Crystal  Symmetry  Case  Theory  RPBE equilibrium volume [Å^3/atom]  Energy of formation E$_f$ at the RPBE level [eV atom⁻¹]  experiment
SrCa$_2$Zr$_2$O$_7$  Cmc2$_1$, orthorhombic  compare: mixture  RPBE  14.57  -3.046  -
sudburyite (PdSb)  P63/mmc  compare: mixture  RPBE  21.67  -0.408  volume 20.10 Å³/atom (diffraction)
PCl5  P-43m  compare: elements  RPBE  34.19  -0.574  PCl5 (P4/n): formation enthalpy -443.5 kJ/mol, or -0.7661 eV/atom (298 K)
YGeI  P$\bar{3}$m1, trigonal  compare: mixture  RPBE  36.15  -0.962  -
LiBO2  I-42d  compare: mixture  RPBE  7.53  -2.218  LiBO2 (P21/c): volume 9.26 Å³/atom (diffraction), formation enthalpy -1032.2 kJ/mol (298.15 K)